LiV2F6 in P-31c, trigonal
functional: HSE
bandgap calculated with the HSE06 hybrid functional: 0.73 eV

K2Mn2CrS4 in Ibam, orthorhombic
functional: HSE
bandgap calculated with the HSE06 hybrid functional: 2.00 eV

La2I3 in C2/m, monoclinic
functional: HSE
bandgap calculated with the HSE06 hybrid functional: 0.50 eV

MnFeGaO4 in Imma
functional: HSE
bandgap calculated with the HSE06 hybrid functional: 1.67 eV

gallium germanium telluride in R-3m, rhombohedral
functional: HSE
bandgap calculated with the HSE06 hybrid functional: 0.54 eV

Ca2Fe3O8 in C2
functional: HSE
bandgap calculated with the HSE06 hybrid functional: 2.03 eV

SrMn2N2 in P-3m1, trigonal
functional: HSE
bandgap calculated with the HSE06 hybrid functional: 1.18 eV

orthorhombic copper germanium selenide in Imm2, orthorhombic
functional: HSE
bandgap calculated with the HSE06 hybrid functional: 0.09 eV
experiment: band gap = 0.78 eV